According to PBEsol+D3(BJ), a 2D slab of GaSBr in Pmn2_1 (1 layer) has a surface ionization energy of 6.7 eV.
At the r²SCAN level, the (10-11) surface of RhSrTeO6 in P312 (O-terminated, with O and Te beneath, from the bulk band edges) shows a surface ionization energy of 6.0 eV.
At the HSE06 level, the (100) surface of Ga(SO4)F in P-1 (ending in half a plane of O over S, half a plane of O and O, from the bulk band edges) shows a surface ionization energy of 11.5 eV.
At the r²SCAN level, the (010) surface of Pb2ZrTiO6 in Cm (ending in half a plane of O over Pb2ZrTiO2, from the bulk band edges) shows a surface ionization energy of 6.3 eV.
When TiSrO3 (cubic perovskite, Pm-3m) is measured, the surface ionisation energy is 7.5 eV ((001) face, photoelectron spectroscopy). According to HSE06, the (011) surface of TiSrO3 in Imma (O-terminated, with Ti beneath, from the bulk band edges) has a surface ionization energy of 8.2 eV.
According to r²SCAN+rVV10, the (001) surface of CdTl2Te4 in I-4 has a surface ionization energy of 4.7 eV.
According to HSE06+D3(BJ), a sheet of Pt4S3Se3Te2 in Cm (2 layers) (remark: doubtful) has a surface ionization energy of 5.5 eV.
At the r²SCAN level, the (012) surface of Sn4TiO10 in P-1 (terminated by 5 O, with Ti2Sn3 beneath, from the bulk band edges) shows a surface ionization energy of 8.1 eV.